Tables give the ionization energy of Tm as 6.18 eV. The element Yb has an ionization energy of 6.25 eV. Lu has an ionization energy of 5.43 eV. The ionization energy of Hf is 6.83 eV.